{"formula": "hexagonal Mn3Fe3BAs2", "sg": "#189", "xc": "DFT-r2SCAN", "D_calc [g/cm3]": 7.64, "atomization energy per atom [eV atom⁻¹]": 4.21, "density of states at the Fermi energy [per eV per atom]": 0.25}
{"formula": "tetragonal Na2MnNiP2", "sg": "#129", "xc": "DFT-r2SCAN", "magnetization M [μ_B/atom]": 0.00}
{"formula": "monoclinic PtPdNi2Si4", "sg": "#6", "case": "-1% biaxial strain in the (010) plane", "xc": "DFT-PBEsol", "volume per atom [Å³ per atom]": 13.2}
{"formula": "monoclinic InGa3Al2N6", "sg": "#8", "case": "point defect O(N) (site 1 of 6), 1 in 12", "xc": "DFT-PBE", "lattice parameter along the a axis [Å]": 17.02, "lattice constant b [Å]": 3.245, "unit-cell edge length c [Å]": 5.292, "average of the 4 shortest interatomic distances from the doping site [Å]": 2.086, "ΔV/V (per-atom volumes) [%]": 1.315}
{"formula": "tetragonal NbGeSb", "sg": "#129", "xc": "DFT-r2SCAN", "D_calc [g/cm3]": 8.31, "atomization energy per atom [eV atom⁻¹]": 4.66, "density of states at the Fermi energy [per eV per atom]": 0.23}
{"formula": "CoTiO3", "sg": "R-3", "xc": "harmonic phonons (r2SCAN+U, with PBEsol+U's Born charges)", "r2SCAN+U frequency of the lowest zone-center optical mode (imaginary reported as negative) [1/cm]": 166, "highest Γ-point phonon frequency without LO-TO splitting (r2SCAN+U) [1/cm]": 694, "lowest vibrational frequency among modes that double the unit cell (r2SCAN with Hubbard U, negative for an unstable mode) [1/cm]": 117, "largest imaginary phonon frequency (r2SCAN+U, reported as negative, 0 if none) [1/cm]": 0, "highest lattice vibrational frequency from r2SCAN with a Hubbard U correction [1/cm]": 753, "average phonon frequency (r2SCAN+U) [1/cm]": 368, "observed": "highest zone-centre phonon = 693 cm⁻¹ (ilmenite, single crystal, 300 K, polarized Raman scattering)"}
{"formula": "hexagonal Na2LiAs", "sg": "#194", "xc": "DFT-PBE", "magnetization M [μ_B/atom]": 0.00}
{"formula": "tetragonal CsNbO3", "sg": "#99", "xc": "r2SCAN+rVV10", "B_0 [GPa]": 74}
{"formula": "orthorhombic HfCoGe", "sg": "#62", "xc": "DFT-PBE", "D_calc [g/cm3]": 11.24, "energy relative to the most stable decomposition products [meV per atom]": -61, "atomization energy per atom [eV atom⁻¹]": 5.71, "density of states at the Fermi energy [per eV per atom]": 0.82}
{"formula": "zinc-blende ZnS", "case": "at 1.5 GPa", "xc": "AM05", "electron effective mass m* [m_e]": 0.18, "observed": "ZnS (cubic, F-43m) at ambient pressure: electron mass = 0.34 m_e"}
{"formula": "tetragonal KCu2S2", "sg": "#139", "case": "wavelength: 1064, thickness: 10", "xc": "PBEsol, for the best-conducting or the mean polarisation", "lowest plasmon energy for the most conductive or the average polarisation [eV]": 1.42}
{"formula": "orthorhombic PdRhO4", "sg": "#65", "xc": "DFT-PBEsol", "D_calc [g/cm3]": 7.23, "density of states at the Fermi energy [per eV per atom]": 0.67}
{"formula": "cubic NbO", "sg": "#221", "xc": "DFT-PBE", "D_calc [g/cm3]": 7.15, "energy relative to the most stable decomposition products [meV per atom]": -75, "atomization energy per atom [eV atom⁻¹]": 7.07, "density of states at the Fermi energy [per eV per atom]": 0.40, "observed": "density = 7.3 g/cm³ (X-ray), cohesive energy = 7.3 eV per atom (heat of atomization of crystalline solid)"}
{"formula": "orthorhombic LiMnPd2O4", "sg": "#66", "xc": "DFT-HSE06", "magnetization M [μ_B/atom]": 0.00}
{"formula": "orthorhombic Lu2Ni2Zn", "sg": "#71", "xc": "DFT-r2SCAN", "volume per atom [Å³ per atom]": 17.1}
{"formula": "cubic LiNi7", "sg": "#225", "case": "transition: Curie", "xc": "PBE force theorem", "force-theorem Weiss temperature [K]": 358, "magnon bandwidth W (force theorem) [meV]": 451, "force-theorem spin wave stiffness coefficient [meV Å²]": 671}
{"formula": "BaMg2P2", "sg": "I4/mmm", "xc": "DFT-r2SCAN", "D_calc [g/cm3]": 3.41, "energy relative to the most stable decomposition products [meV per atom]": 31, "atomization energy per atom [eV atom⁻¹]": 3.55}
{"formula": "orthorhombic Cs2CdHfS4", "sg": "#70", "xc": "DFT-PBE", "D_calc [g/cm3]": 3.90, "energy relative to the most stable decomposition products [meV per atom]": 35, "atomization energy per atom [eV atom⁻¹]": 3.88}
{"formula": "trigonal ordered In0.5Al0.5N", "sg": "#156", "case": "point defect Cd(Al), 1 in 9", "xc": "DFT-r2SCAN", "lattice parameter along the a axis [Å]": 3.335, "unit-cell edge length c [Å]": 5.488, "average of the 4 shortest interatomic distances from the doping site [Å]": 2.265, "ΔV/V (per-atom volumes) [%]": 2.221}
{"formula": "orthorhombic PtCuBe4", "sg": "#22", "xc": "DFT-r2SCAN", "magnetization M [μ_B/atom]": 0.00}
{"formula": "tetragonal Ba2PbHf3O9", "sg": "#123", "xc": "DFT-PBEsol", "volume per atom [Å³ per atom]": 14.2}
{"formula": "Al2AsSb", "sg": "P-4m2", "case": "+1.5% biaxial strain in the (001) plane", "xc": "DFT-PBEsol", "B_0 [GPa]": 58}
{"formula": "trigonal Ba3P6O6N8", "sg": "#147", "xc": "DFT-HSE06", "volume per atom [Å³ per atom]": 13.2, "observed": "volume = 13.03 Å³/atom (297 K, diffraction)"}
{"formula": "tetragonal Ga2NAs", "sg": "#115", "xc": "PET-OMAD-S (machine-learned potential)", "c44 [GPa]": 64.77, "Poisson's ratio from the Hill-averaged bulk and shear moduli": 0.253, "Vickers hardness (empirical model) [GPa]": 9.264, "longitudinal acoustic velocity (polycrystalline average) [km/s]": 5.668, "v_t (polycrystal) [km/s]": 3.259, "elastic-constant Debye temperature T_D [K]": 424.0}